First-principles data

r²SCAN predicts that trigonal Mg1 O3 Ta1 (space group P-3c1, No. 165) has a calculated least direct gap of 2.22 eV.
r2SCAN+rVV10 predicts that monoclinic La1 Te6 Tl3 Y2 (space group C2/m, No. 12) has a calculated least direct gap of 1.49 eV and a calculated band gap with spin-orbit coupling of 0.82 eV.
HSE gives C14H10O10 (space group P-1) a calculated least direct gap of 2.80 eV and a calculated band gap with spin-orbit coupling of 2.75 eV.
HSE gives Bi12MnO20 (space group C2) a calculated least direct gap of 2.54 eV and a calculated band gap with spin-orbit coupling of 2.47 eV.
HSE gives Cu2InAlTe4 (space group I-4) a calculated least direct gap of 1.56 eV, a calculated band gap with spin-orbit coupling of 1.32 eV, a density of 5.56 g/cm³ and an energy above competing phases of 3 meV/atom.
HSE gives chalcopyrite BeSiAs2 a calculated least direct gap of 1.66 eV and a calculated band gap with spin-orbit coupling of 1.57 eV.
HSE predicts that rhombohedral I6 Mn1 Rb2 Sn1 (space group R-3, No. 148) has a calculated least direct gap of 2.47 eV and a calculated band gap with spin-orbit coupling of 2.33 eV.
r2SCAN+U gives monoclinic Ag3 Cl7 Np1 (space group Cm, No. 8) a calculated least direct gap of 1.24 eV and a calculated band gap with spin-orbit coupling of 1.17 eV.
HSE gives triclinic Mn7 O24 P6 (space group P-1, No. 2) a calculated least direct gap of 2.01 eV.
HSE gives tetragonal Ba3 Cu2 Hg1 O6 (space group P4/mmm, No. 123) a calculated least direct gap of 2.68 eV and a calculated band gap with spin-orbit coupling of 1.76 eV.
r2SCANh gives tetragonal N2 Sr1 Ti1 (space group P4/nmm, No. 129) a calculated least direct gap of 1.86 eV, a calculated band gap with spin-orbit coupling of 1.84 eV, a density of 4.71 g/cm³ and an energy above competing phases of -149 meV/atom. When N2 Sr1 Ti1 (P4/nmm) is measured, the band gap is 1.63 eV (polycrystal, optical absorption edge).
HSE gives CsZnPdF5 (space group Imma) a calculated least direct gap of 3.02 eV and a calculated band gap with spin-orbit coupling of 2.91 eV.
HSE predicts that triclinic Bi1 Cu1 S1 (space group P1, No. 1) has a calculated least direct gap of 0.20 eV and a calculated band gap with spin-orbit coupling of 0.00 eV.
HSE gives hexagonal Ga1 N3 Sr3 (space group P63/m, No. 176) a calculated least direct gap of 1.53 eV.
r²SCAN predicts that tetragonal Ca2 O1 P2 Sr2 (space group I4/mmm, No. 139) has a calculated least direct gap of 1.51 eV.
HSEsol predicts that monoclinic Al2 Ge1 O9 Ti2 (space group C2/c, No. 15) has a calculated least direct gap of 4.64 eV, a density of 4.66 g/cm³ and an energy above competing phases of 39 meV/atom.
HSE predicts that tetragonal Be1 Hg1 Te2 (space group I-42d, No. 122) has a calculated least direct gap of 1.91 eV and a calculated band gap with spin-orbit coupling of 1.60 eV.
HSE predicts that rhombohedral Br2 Cl1 Rb1 (space group R3m, No. 160) has a calculated least direct gap of 3.50 eV and a calculated band gap with spin-orbit coupling of 3.11 eV.
HSE gives kieserite-type MgSeO4·H2O a calculated least direct gap of 5.88 eV and a calculated band gap with spin-orbit coupling of 5.88 eV.
HSE gives tetragonal F4 Sr1 Zn1 (space group I4/mcm, No. 140) a calculated least direct gap of 7.06 eV and a calculated band gap with spin-orbit coupling of 6.89 eV.
r2SCAN+rVV10 predicts that Cs2PbCl6 (space group Fm-3m) has a calculated least direct gap of 1.59 eV and a calculated band gap with spin-orbit coupling of 1.60 eV.
HSE predicts that NaV2Se3S (space group Pm) has a calculated least direct gap of 0.40 eV.
HSE06+D3 predicts that hexagonal Mo1 S2 Se2 W1 (space group P-6m2, No. 187) has a calculated least direct gap of 1.00 eV, a density of 7.80 g/cm³ and an energy above competing phases of 49 meV/atom. Measurements on Mo1 S2 Se2 W1 (alloy, P63/mmc) find an optical gap of 1.74 eV (nanostructure, UV-Vis absorbance).
HSE gives trigonal C1 K3 Na1 O3 S1 Se1 (space group P3, No. 143) a calculated least direct gap of 2.96 eV and a calculated band gap with spin-orbit coupling of 2.88 eV.